compound, space group, case, functional, remark, result, experiment
NiCa2AsN, "P4/mmm, #123", -, r2SCAN, -, interband ε_2 averaged over 800–2500 nm 6.3, -
Nb4CuLi3O12, "P1, #1", -, r2SCAN, -, electron effective mass 2.30 m_0, -
Sn2Te5, "C2/m, #12", -, r2SCAN, -, bulk elastic modulus 33 GPa, -
Ni2YSrGe4, "C2, #5", "La at the Sr position, site fraction 1/4", PBEsol+DMFT, -, max. long-lived d moment (PM state) 0.060 μ_B; largest equal-time local magnetic moment of any d shell 0.988 μ_B, -
SrMnRuGe2, I-4m2, -, r2SCAN, -, real part of the dielectric function at 633 nm 5.3; imaginary part of the dielectric function at 633 nm 15, -
SrAl2Si2O8, C2/c, -, r2SCAN, -, hull distance 9 meV atom⁻¹; atomisation energy per atom 6.42 eV/atom; calculated density 3.07 g/cc, density 3.08 g/cm³ (monocelsian)
ZnCaSrSbAs, "Cmc21, #36", -, r2SCAN + spin-orbit coupling, "The undoped crystal's own electrons and holes change the coefficient by 10 μV/K or more up to 10¹⁸ per cm³ at 900 K, and the second set's often at heavier doping and lower temperature too. Those values hang on the gap, and on giving electrons and holes the same relaxation time. r2SCAN usually makes a gap too narrow. HSE06 gives these bands a gap of 0.83 eV", "σ_a/τ (undoped, 300 K) 9.5e-06 ×10¹⁸ per Ω m s; σ_a/τ (undoped, 600 K) 0.012 ×10¹⁸ per Ω m s; σ_a/τ (undoped, 900 K) 0.17 ×10¹⁸ per Ω m s; relaxation-time-normalized electrical conductivity of the undoped crystal parallel to the b axis at 300 K 2.5e-06 ×10¹⁸ per Ω m s; relaxation-time-normalized electrical conductivity of the undoped crystal parallel to the b axis at 600 K 0.0033 ×10¹⁸ per Ω m s; relaxation-time-normalized electrical conductivity of the undoped crystal parallel to the b axis at 900 K 0.049 ×10¹⁸ per Ω m s", -
Ga17As15, "I-43m, #217", (1 1 0) slab, r2SCAN+rVV10, -, γ_surf 0.79 J/m2, -
Sr2H3F, "Pmc21, #26", -, r2SCAN, -, calculated minimum direct energy gap 4.74 eV, -
zircon-type HfSiO4(100) deposited on orthorhombic Zn2SnO4(001) [spinel (100)], -, -, r2SCAN+rVV10 with HSE06 band edges, -, valence band step from Zn2SnO4 to HfSiO4 -2.00 eV; conduction band step from Zn2SnO4 to HfSiO4 2.47 eV, -
Co6SrO11, "P63/mmc, #194", -, r2SCAN+U, -, "α_V/3 at 300 K 7.7 10⁻⁶/K; mean coefficient of linear thermal expansion from 300 to 1000 K 9.6 10⁻⁶/K; α_L (full QHA, 300 K) 8.0 10⁻⁶/K; mean Gruneisen coefficient γ(300 K) 1.41; (∂P/∂T)_V at 300 K 4.3 MPa/K; ΔV_ZP/V_static 0.91 % of volume", -
AlNiTi2, "P4/mmm, #123", -, r2SCAN, -, interband ε_2 averaged over 800–2500 nm 36, -
Pd2RbF5, "Imma, #74", temp. 300 K, r2SCAN, -, a-axis lattice thermal conductivity of a single 100 nm grain 0.65 W/m-K; lattice thermal conductivity κ_L of an individual 100 nm crystallite along the b axis 1.4 W/m-K; intragranular κ_lat along the c axis (grain size 100 nm) 1.0 W/m-K, -
Y5Ge2B8, P4/mbm, -, r2SCAN, -, "ε″ (interband, 0.5 eV) 36; ε″ (interband, 0.75 eV) 28; ε″ (interband, 1 eV) 21; ε″ (interband, 1.25 eV) 18; ε″ (interband, 1.5 eV) 17; ε″ (interband, 2 eV) 14", -
Ti2AgS4, "Fd-3m, #227", -, r2SCAN, -, "ε″ (interband, 0.5 eV) 11; ε″ (interband, 0.75 eV) 11; ε″ (interband, 1 eV) 6.5; ε″ (interband, 1.25 eV) 4.8; ε″ (interband, 1.5 eV) 6.3; ε″ (interband, 2 eV) 7.5", -
defect chalcopyrite SnHg2Se4, -, -, HSE06, -, cell volume per atom 29.2 A^3/atom, volume 27.55 Å³/atom (diffraction)
Sc4C2SSe, "P-6m2, #187", -, PBEsol, -, a-axis length 3.435 Å; unit cell dimension c 12.02 Å; calculated density 4.256 g/cc; mean NN distance 2.410 Å, -
HoPdBi, F-43m, -, r2SCAN, -, average QTAIM atomic volume of Ho 17.4 Å3; average QTAIM atomic volume of Pd 23.4 Å3; average QTAIM atomic volume of Bi 32.7 Å3, -
IrK3F8, "I4/mmm, #139", -, r2SCAN, -, valence-band hole effective mass within the ab plane 28 m_0, -
CuNi12Mn3, "P4/mmm, #123", -, r2SCAN, -, plasma energy 5.07 eV; Fermi-surface rms average of v_F 4.08 ×10⁵ m/s; ρ_0λ product 10.2 ×10⁻¹⁶ Ω m²; lowest free-carrier plasma energy 4.74 eV; maximum plasma frequency 5.23 eV; ρλ along the most favorable axis 9.07 ×10⁻¹⁶ Ω m², -
VS, Cmcm, -, r2SCAN, -, ΔE_f -1.32 eV/atom, "VS (B8, P63/mmc): formation enthalpy -188 kJ/mol (298 K)"
VMnTe3, "P21/m, #11", -, r2SCAN, -, shear modulus μ 23 GPa; Young modulus 58 GPa, -
GaAgGeS4, "P1, #1", -, r2SCAN, -, electron effective mass 0.51 m_0, -
Tl3La2AcS6, C2/m, -, r2SCAN+rVV10, -, effective mass of holes along c* 0.30 m_0; effective mass of holes in the a direction 0.59 m_0; hole effective mass along b 0.59 m_0, -